compound & symmetry & case & method & remark & result & experiment \\
\hline
CrSbSe3 & P21/m & - & r²SCAN+rVV10 & - & T$_{Curie}$ 187 K; molecular-field ordering temperature 411 K; Curie–Weiss θ 411 K; magnon band width 101 meV & CrSbSe3 (Pnma): Curie temperature = 71 K (from Arrott plots of the magnetisation, on a single crystal) \\
InOCl on ZrS2 & - & - & r²SCAN+rVV10 & - & interlayer binding energy 10.1 meV/Å²; interlayer distance 3.30 Å; interface dipole potential step -0.0506 eV & - \\
MnGe3I8 & R-3m & - & r²SCAN+U+rVV10 & - & E above hull 3 meV per atom; D$_{calc}$ 5.04 g/cm^3; ΔH$_f$ (incl. SOC) -0.426 eV/atom & - \\
FeGa$_2$Ru$_4$Sc & P4/mmm & - & r2SCAN & - & elastic modulus c$_{11}$ 356 GPa; elastic modulus c$_{12}$ 109 GPa; elastic modulus c$_{13}$ 161 GPa; elastic modulus c$_{33}$ 300 GPa; elastic modulus c$_{44}$ 125 GPa; elastic modulus c$_{66}$ 75.1 GPa & - \\
AgNiSiSr & R3m & - & PBEsol+DMFT & - & maximum long-time d-shell magnetic moment in the paramagnetic phase 0.066 μ_B; maximum short-time (τ = 0) d-shell moment 0.939 μ_B; quasiparticle mass renormalization 1.164 & - \\
Ba3SnO5 & I4/mcm & electrons & HSE06 + spin-orbit coupling & - & Seebeck coefficient α for a doping density of 1e+18/cm³ at 900 K -534 μV K⁻¹; Seebeck coefficient α for a doping density of 1e+19/cm³ at 900 K -338 μV K⁻¹; Seebeck coefficient α for a doping density of 1e+20/cm³ at 900 K -157 μV K⁻¹ & - \\
ordered Sn$_{0.125}$Ge$_{0.125}$Si$_{0.75}$ & Pmm2 & pressurized to 3 GPa & HSE06 & - & distance from germanium to the furthest atom in its first coordination sphere 2.389 Å; volumetric strain -3.219 % & - \\
NaMgAlCl6 & P-31c & - & r2SCAN & - & mean atomic volume 22.9 Å3/atom & - \\
BiNiNpO6 & P-31c & - & r²SCAN+U & - & E above hull 57 meV per atom; D$_{calc}$ 8.11 g/cm^3; ΔH$_f$ (incl. SOC) -2.005 eV/atom & - \\
FeSi-type GaPd & - & (100) facet, terminated by GaPd over GaPd & r2SCAN & - & shift of the outer Ga atoms toward the vacuum, relative to the slab midplane -0.15 Å; shift of the outer Pd atoms toward the vacuum, relative to the slab midplane -0.22 Å & - \\
MgCN$_2$ (magnesium cyanamide) & R$\bar{3}$m & S$_\text{N}$ defect & r²SCAN with HSE06 band edges & - & number of unpaired electrons in the +1 charge state 0.00; number of unpaired electrons in the 0 charge state 1; number of unpaired electrons in the -1 charge state 0.00; number of unpaired electrons in the -2 charge state 1; number of unpaired electrons in the -3 charge state 0.00 & - \\
Sr2Zr3O8 & C2/m & O vacancy, site 4i at 0.4 0 0.55, in the growth that favours it most & r²SCAN with HSE06 band edges & further charges may be stable & formation energy in the +2 charge state with the Fermi level at the valence band maximum -6.35 eV; formation energy in the +1 charge state with the Fermi level at the valence band maximum -2.92 eV; formation energy in the 0 charge state with the Fermi level at the valence band maximum 1.48 eV & - \\
Cs$_2$I$_3$Tl & Immm & - & r²SCAN shifted to the HSE06 gap + spin-orbit coupling & - & long-wavelength limit of the optical refractive index n$_∞$ 1.90; electronic part of the relative permittivity (ε$_{el}$) 3.62; refractive index at 589 nm 1.99; birefringence Δn at long wavelengths 0.023; birefringence at 589 nm 0.032; V$_d$ 14 & - \\
AlAsCdSe & R3m & K$_\text{Cd}$ defect & the study of a defect (r²SCAN+rVV10, against HSE06's band edges, with one trapped carrier's self-interaction removed) & - & E$_{form}$ (mid-gap Fermi level, growth conditions favoring the defect) 2.41 eV & - \\
CrNb$_4$S$_8$ & P6$_3$/mmc & - & r2SCAN & - & DOS(E$_F$) 0.26 per eV per atom & - \\
HKSn & P2$_1$/m & - & HSE06 & - & calculated bandgap 0.89 eV & - \\
O$_{10}$Si$_3$SrY$_2$ & P$\bar{1}$ & H$_\text{i}$ defect, optimal growth conditions for forming the defect & r²SCAN with HSE06 band edges & - & formation energy in the +1 charge state with the Fermi level at the valence band maximum -2.32 eV; formation energy in the -1 charge state with the Fermi level at the valence band maximum 6.58 eV & - \\
C15b Cu$_4$MgSn & - & - & r2SCAN & - & T$_c$ (μ* = 0.10) 0.00 K; T$_c$ (μ* = 0.16) 0.00 K & - \\
Zr(Ge$_{0.75}$Si$_{0.25}$)$_2$ & Cmcm & random substitutional alloy & r2SCAN & - & alloy mixing energy E$_{mix}$ 7.9 meV per atom; regular-solution interaction parameter 0.063 eV per shared site; D$_{calc}$ 6.63 g/cm^3; unit-cell volume increase over the Vegard value 0.0 % & - \\
AgBaBi & P6$_3$/mmc & - & r²SCAN + spin-orbit coupling & The undoped crystal's own electrons and holes change the coefficient by 10 μV/K or more up to 10¹⁹ per cm³ at 300 K, up to 10¹⁹ at 600 K and up to 10²⁰ at 900 K, and the second set's often at heavier doping and lower temperature too. Those values, of which some even have their sign reversed, hang on the overlap, and on giving electrons and holes the same relaxation time. r2SCAN can close a real gap & σ/τ (undoped, 300 K) 2.2 ×10¹⁸ per Ω m s; σ/τ (undoped, 600 K) 4.9 ×10¹⁸ per Ω m s; σ/τ (undoped, 900 K) 8.5 ×10¹⁸ per Ω m s & - \\
TiW(100) [bcc (100)] contact to MgF$_2$(110), coincidence cell 4 & - & - & r²SCAN+rVV10 with HSE06 band edges & this method failed a lab check: a barrier's change between two metals on one substrate & φ$_{Bn}$ 2.17 eV; φ$_{Bp}$ 7.47 eV & - \\
CSY$_2$ & R$\bar{3}$m & 300 K & r2SCAN & - & median phonon mean free path for heat conduction 32 nm; median heat-carrier speed 3.2 km s⁻¹; median lifetime of heat-carrying phonons 9.9 ps & - \\
ordered YIn$_{0.5}$Ga$_{0.5}$CO & P3m1 & superlattice with 1/1 periodicity & SCAN & doubtful & m$_e$* 0.65 m0 & - \\
Al$_6$Ca & P4/nbm & - & r2SCAN & - & NN Al–Al separation 2.60 Å; shortest Ca–Al bond length 3.21 Å & - \\